Computed values

1. rocksalt scandium monosulphide, under biaxial strain of +3% in the (111) plane, other dimensions fixed: r²SCAN (remark: without LO-TO splitting) highest phonon wavenumber at q = 0 (without LO–TO splitting) 281 cm-1
2. half-Heusler NiSbSc, -2.4% axial strain in the [001] direction: PBEsol (remark: without LO-TO splitting) highest phonon wavenumber at q = 0 (without LO–TO splitting) 269 cm-1
3. tetragonal ordered AgIn0.5Ga0.5 (P4/mmm): PBEsol (remark: without LO-TO splitting) highest phonon wavenumber at q = 0 (without LO–TO splitting) 153 cm-1
4. cubic dicobalt phosphide (Fm-3m): PBE (remark: without LO-TO splitting) highest phonon wavenumber at q = 0 (without LO–TO splitting) 399 cm-1
5. LiF (Fm-3m), -1% biaxial strain in the (111) plane: PBEsol (remark: without LO-TO splitting) highest phonon wavenumber at q = 0 (without LO–TO splitting) 329 cm-1; vs observed: unstrained LiF (Fm-3m): highest zone-centre phonon 305.2 cm⁻¹
6. tetragonal lead(II) titanate (P4mm), biaxial ε∥ = +3%, (001) plane: PBEsol (remark: without LO-TO splitting) highest phonon wavenumber at q = 0 (without LO–TO splitting) 590 cm-1; vs observed: unstrained PbTiO3 (tetragonal perovskite, P4mm): highest zone-centre phonon 626.8 cm⁻¹ (ceramic, 300 K, unpolarised Raman)
7. hexagonal N3Ta2W (P-62m): r²SCAN (remark: without LO-TO splitting) highest phonon wavenumber at q = 0 (without LO–TO splitting) 666 cm-1
8. white tin (elemental tin): PBE (remark: without LO-TO splitting) highest phonon wavenumber at q = 0 (without LO–TO splitting) 124 cm-1; vs observed: highest zone-centre phonon 132.5 cm⁻¹ (β-Sn, Γ5 mode, neutron scattering)
9. B2AsSb (P-4m2), at 4 GPa: PBEsol (remark: without LO-TO splitting) highest phonon wavenumber at q = 0 (without LO–TO splitting) 696 cm-1
10. L21 InPd2Y: PET-OMAD-S (machine-learned potential) (remark: without LO-TO splitting) highest phonon wavenumber at q = 0 (without LO–TO splitting) 173 cm-1
11. monoclinic BO5SiTb (P2_1/c): r²SCAN (remark: without LO-TO splitting) highest phonon wavenumber at q = 0 (without LO–TO splitting) 1128 cm-1
12. rhombohedral MoO9Po3 (R-3): r2SCAN+rVV10 (remark: without LO-TO splitting) highest phonon wavenumber at q = 0 (without LO–TO splitting) 862 cm-1
13. wurtzite ZnO (P63mc), +2.25% uniaxial strain along [0001], other dimensions held: Tersoff (force field) (remark: without LO-TO splitting) highest phonon wavenumber at q = 0 (without LO–TO splitting) 643 cm-1; vs observed: ZnO (P63mc): highest zone-centre phonon 552 cm⁻¹ (the silent B1 mode, at 10 K, by inelastic neutron scattering, on a single crystal)
14. tetragonal Al2CuNi (P4/mmm): PET-OMat-S (machine-learned potential) (remark: without LO-TO splitting) highest phonon wavenumber at q = 0 (without LO–TO splitting) 337 cm-1
15. CdCS3 (R-3c): PBEsol (remark: without LO-TO splitting) highest phonon wavenumber at q = 0 (without LO–TO splitting) 906 cm-1
16. tetragonal BeS2Zn (P-4m2): PBEsol (remark: without LO-TO splitting) highest phonon wavenumber at q = 0 (without LO–TO splitting) 568 cm-1
17. cubic AlLi2Rh (F-43m), lattice fixed to that of Li2AgAl: PBEsol (remark: without LO-TO splitting) highest phonon wavenumber at q = 0 (without LO–TO splitting) 387 cm-1
18. tetragonal Al4N5Y (I4/m): PBEsol (remark: without LO-TO splitting) highest phonon wavenumber at q = 0 (without LO–TO splitting) 744 cm-1
19. α-barium aluminum pentafluoride: r²SCAN (remark: without LO-TO splitting) highest phonon wavenumber at q = 0 (without LO–TO splitting) 703 cm-1
20. SrCu2Si2 (I4/mmm): PBEsol (remark: without LO-TO splitting) highest phonon wavenumber at q = 0 (without LO–TO splitting) 346 cm-1
21. tetragonal thallous perrhenate (I4_1/a): r2SCAN+rVV10 (remark: without LO-TO splitting) highest phonon wavenumber at q = 0 (without LO–TO splitting) 985 cm-1
22. cubic AlRuTiW (F-43m): AM05 (remark: without LO-TO splitting) highest phonon wavenumber at q = 0 (without LO–TO splitting) 336 cm-1
23. tetragonal CuRuTi2 (P4/mmm): PET-OMAD-S (machine-learned potential) (remark: without LO-TO splitting) highest phonon wavenumber at q = 0 (without LO–TO splitting) 315 cm-1
24. rocksalt titanium(IV) carbide: LDA (remark: without LO-TO splitting) highest phonon wavenumber at q = 0 (without LO–TO splitting) 554 cm-1
25. PtCu3 (Pm-3m): r²SCAN (remark: without LO-TO splitting) highest phonon wavenumber at q = 0 (without LO–TO splitting) 233 cm-1
26. B1 barium monoselenide: PBE (remark: without LO-TO splitting) highest phonon wavenumber at q = 0 (without LO–TO splitting) 100 cm-1; vs observed: highest zone-centre phonon 100 cm⁻¹ (infrared reflection TO mode)
27. 1T-HfS2 (P-3m1): r2SCAN+rVV10 (remark: without LO-TO splitting) highest phonon wavenumber at q = 0 (without LO–TO splitting) 335 cm-1; vs observed: highest zone-centre phonon 337.4 cm⁻¹ (1T, single crystal, 300 K, Raman scattering)
28. α-tin(II) oxide (P4/nmm), biaxial ε∥ = +2%, (001) plane: rVV10 (remark: without LO-TO splitting) highest phonon wavenumber at q = 0 (without LO–TO splitting) 396 cm-1
29. tetragonal tungsten monophosphide (I4_1md): PET-OMAD-S (machine-learned potential) (remark: without LO-TO splitting) highest phonon wavenumber at q = 0 (without LO–TO splitting) 430 cm-1
30. InGaN2 (P-4m2): PBEsol (remark: without LO-TO splitting) highest phonon wavenumber at q = 0 (without LO–TO splitting) 611 cm-1
31. monoclinic zirconium chloride (C2/m): r2SCAN+D4 (remark: without LO-TO splitting) highest phonon wavenumber at q = 0 (without LO–TO splitting) 385 cm-1
32. ZrTaGe2 (P4/mmm): MACE-MPA-0 (machine-learned potential) (remark: without LO-TO splitting) highest phonon wavenumber at q = 0 (without LO–TO splitting) 244 cm-1